First-principles data

| crystal | space group | method | remark | bulk/shear modulus ratio | longitudinal sound velocity [km/s] | speed of sound (transverse waves) [km/s] | mean acoustic wave velocity [km/s] | Debye temperature (Θ_D) [K] | minimum lattice contribution to the thermal conductivity [W/(m·K)] | experimental value |
|---|---|---|---|---|---|---|---|---|---|---|
| Mg-Zr-Zn compound MgZrZn₄ | P6/mmm, hexagonal | r²SCAN | metallic, and in good metals electrons carry most of the heat | 1.53 | 4.90 | 2.89 | 3.20 | 373 | 0.91 | - |
| C₅H₄CuN₂O₄ | P2₁/c, monoclinic | r2SCAN+rVV10 | - | 2.54 | 4.34 | 2.20 | 2.47 | 342 | 1.1 | - |
| CuPt-ordered GaAs₀.₅P₀.₅ | R3m, rhombohedral | r²SCAN | - | 1.52 | 5.61 | 3.33 | 3.68 | 395 | 0.88 | - |
| BaFeSn₂F₈ (barium iron tin fluoride) | P1̄, triclinic | r2SCAN+U | - | 2.45 | 3.75 | 1.93 | 2.16 | 253 | 0.66 | - |
| CaMn₂F₆ (calcium manganese fluoride) | P4₂/mnm, tetragonal | r2SCAN+U | - | 3.13 | 5.95 | 2.81 | 3.17 | 391 | 1.1 | - |
| MgAsSe₃ | R3̄, rhombohedral | r2SCAN+rVV10 | - | 1.54 | 3.41 | 2.01 | 2.22 | 227 | 0.48 | - |
| Ag₄Ni₃Sb₂O₁₀ | C2/m, monoclinic | r2SCAN+U | - | 3.79 | 5.02 | 2.22 | 2.50 | 314 | 0.93 | - |
| CaZn(SO₄)₂ | C2/m, monoclinic | r²SCAN | - | 1.75 | 5.83 | 3.32 | 3.69 | 476 | 1.3 | - |
| SrGd2Al2O7 | I4/mmm | r²SCAN | - | 1.64 | 7.00 | 4.06 | 4.50 | 597 | 1.7 | mean speed of sound = 4.596 km/s (polycrystal, 95.5% dense, ultrasonic); SrGd2Al2O7 (alloy, I4/mmm): Debye temperature = 590 K (95.5% dense, from elastic constants, from ultrasonic sound velocities) |
| Sc-Mg-Cu compound ScMg₄Cu₅ | P4/mmm, tetragonal | r²SCAN | metallic, and in good metals electrons carry most of the heat | 1.83 | 5.25 | 2.95 | 3.28 | 391 | 0.99 | - |
| Al₄SnTe₇ (aluminum tin telluride) | Pmn2₁, orthorhombic | r2SCAN+rVV10 | - | 1.62 | 2.93 | 1.70 | 1.89 | 174 | 0.34 | - |
| SiAsS₃ | C2/m, monoclinic | r2SCAN+rVV10 | - | 1.89 | 3.66 | 2.04 | 2.27 | 240 | 0.54 | - |
| Sc2FeAl8 | P4/mmm | r²SCAN | metallic, and in good metals electrons carry most of the heat | 1.24 | 7.79 | 4.86 | 5.35 | 625 | 1.5 | - |
| Mg-Ga compound MgGa₃ | Pm3̄m, cubic | r²SCAN | metallic, and in good metals electrons carry most of the heat | 3.49 | 3.85 | 1.75 | 1.98 | 225 | 0.60 | - |
| Ba2SnTe5 | Pnma | r2SCAN+rVV10 | - | 1.64 | 3.07 | 1.78 | 1.97 | 177 | 0.33 | - |
| YBi3O6 | R-3 | r²SCAN | - | 1.63 | 3.54 | 2.05 | 2.28 | 262 | 0.64 | - |
| Sr-Ir-In compound Sr₂IrIn₂ | C2/m, monoclinic | r²SCAN | metallic, and in good metals electrons carry most of the heat | 2.38 | 3.17 | 1.64 | 1.84 | 178 | 0.38 | - |
| BiPdS | P213 | r²SCAN | metallic, and in good metals electrons carry most of the heat | 2.79 | 3.86 | 1.90 | 2.14 | 229 | 0.56 | - |
| cubic Mn₃B₇O₁₃I boracite | - | r2SCAN+U | - | 1.78 | 8.25 | 4.68 | 5.20 | 725 | 2.1 | - |
| La4Bi2PTe | P2/m | r2SCAN+rVV10 | metallic, and in good metals electrons carry most of the heat | 1.77 | 3.90 | 2.21 | 2.46 | 228 | 0.45 | - |
| Zr-Ni-Pd-Al compound Zr₃Ni₂PdAl₃ | P6̄2m, hexagonal | r²SCAN | metallic, and in good metals electrons carry most of the heat | 2.41 | 5.94 | 3.07 | 3.43 | 401 | 1.0 | - |
| SrAlSi (strontium aluminum silicide) | P6̄m2, hexagonal | r²SCAN | metallic, and in good metals electrons carry most of the heat | 1.32 | 5.95 | 3.66 | 4.04 | 411 | 0.87 | - |
| CH3NdO7S | P41 | r2SCAN+rVV10 | - | 1.72 | 4.72 | 2.70 | 3.00 | 408 | 1.2 | - |
| Hf2ZrNi4As4 | Pm | r²SCAN | metallic, and in good metals electrons carry most of the heat | 2.13 | 5.09 | 2.74 | 3.06 | 362 | 0.93 | - |